Simulation summary

crystal  space group  theory  volume [Å^3/atom]  experiment
Pd2CaP2  I4/mmm, tetragonal  DFT (PBEsol)  16.3  -
Li2CaAs2  I4/mmm  HSEsol  18.6  -
w-AlN  -  AM05  10.5  volume = 10.43 Å³/atom (diffraction)
Sr7V2H2O9  Immm  r2SCAN meta-GGA  14.3  -
D022 TaAl3  I4/mmm  DFT (PBEsol)  15.6  volume = 15.75 Å³/atom (293 K, diffraction)
Heusler InCu2Lu  Fm-3m, cubic  PET-OMAD-S (machine-learned potential)  16.9  volume = 17.24 Å³/atom (diffraction)
Ca2Mn2SbAs3  Imm2  r2SCAN+rVV10  22.0  -
Tl2S  P42/mnm, tetragonal  rev-vdW-DF2  46.1  Tl2S (R3): volume = 28.91 Å³/atom (diffraction)